DFT results

- C12H14CaN8 (P21/c): r2SCAN+rVV10 compression modulus 17 GPa
- ordered Hf0.5Ti0.5O2 (#18): r2SCAN+rVV10 compression modulus 221 GPa; vs expt.: Hf0.5Ti0.5O2 (columbite-type (alpha-PbO2), disordered cations, Pbcn): bulk modulus = 147 GPa (ceramic, 300 K, high-pressure x-ray diffraction)
- Sr2Al2SiO7 (P21): r2SCAN+rVV10 compression modulus 108 GPa
- In2SnS (indium tin sulfide) (#122): r2SCAN+rVV10 compression modulus 46 GPa
- NiSc6Se5 (nickel scandium selenide) (#12): r2SCAN compression modulus 72 GPa
- Nb5TcO15 (niobium technetium oxide) (#9): r2SCAN compression modulus 124 GPa
- ordered GeTe0.75Se0.25 (#160): r2SCAN+rVV10 compression modulus 38 GPa
- Nb4CrSi3 (niobium chromium silicide) (#140): PBEsol compression modulus 213 GPa
- Ti4Cu3Zn2 (C2/m): r2SCAN compression modulus 125 GPa
- Ru7B3 (ruthenium boride) (#186): r2SCAN compression modulus 313 GPa
- TiW2CrN2 (titanium tungsten chromium nitride) (#99): MACE-MPA-0 (machine-learned potential) compression modulus 281 GPa
- Co2VSe3 (cobalt vanadium selenide) (#194): r2SCAN compression modulus 85 GPa